## Li3VS3Se (R3m, no. 160)
GGA-PBEsol results
bulk modulus: 12 GPa

## Sr6S5 (C2/m, no. 12)
r2SCAN+rVV10 results
bulk modulus: 45 GPa

## AgN2Te (P-1, no. 2)
rVV10 results
bulk modulus: 8 GPa

## CaPdPtSi2 (I-4m2)
r²SCAN results
bulk modulus: 122 GPa

## In3Se2 (Fdd2, no. 43)
r2SCAN+rVV10 results
bulk modulus: 41 GPa

## Ba3Mg2In7 (R-3m, no. 166)
r²SCAN results
bulk modulus: 38 GPa

## spinel Li2NiMn3O8
r2SCAN+U results
bulk modulus: 138 GPa

## ZrTi2InB (P4/mmm, no. 123)
HSE results
bulk modulus: 134 GPa

## La4IrSi3 (Pmm2, no. 25)
r²SCAN results
bulk modulus: 69 GPa

## Sc2ZnSi2 (P4/mbm)
GGA-PBEsol results
bulk modulus: 105 GPa

## Sc2InN3 (P-3m1, no. 164)
PET-OMAD-S (machine-learned potential) results
bulk modulus: 197 GPa

## Nb2NiSe4S2 (C2/m)
r2SCAN+rVV10 results
bulk modulus: 42 GPa

## Sr2BN2I (P21/m, no. 11)
r²SCAN results
bulk modulus: 37 GPa

## rock-salt TaC
HSE06+D3 results
bulk modulus: 375 GPa
observed: bulk modulus 344 GPa (room-temperature experiment of Brown et al. 1966)

## Cu3GaTe4 (I-42m, no. 121)
r2SCAN+rVV10 results
bulk modulus: 62 GPa

## Ta2Pd3Se8 (Pbam, no. 55)
r²SCAN results
bulk modulus: 25 GPa

## Nb2SiTe4 (P2/m, no. 10)
r2SCAN+rVV10 results
bulk modulus: 40 GPa

## HfTi4Bi (C2/m, no. 12)
r²SCAN results
bulk modulus: 103 GPa

## Sr2Cu3Ga4Al (P-4m2)
r²SCAN results
bulk modulus: 70 GPa

## Y3Rh2Si3 (Cmcm, no. 63)
r²SCAN results
bulk modulus: 115 GPa

## AlAsO4 (C2221)
r²SCAN results
bulk modulus: 15 GPa
observed: AlAsO4 (trigonal, P3121): bulk modulus 36 GPa

## AgZnPdF6 (C2/c, no. 15)
r²SCAN results
bulk modulus: 52 GPa

## La4MgAg3 (Pmmm, no. 47)
r²SCAN results
bulk modulus: 48 GPa

## Ca2Ga3Al (Cm, no. 8)
r²SCAN results
bulk modulus: 56 GPa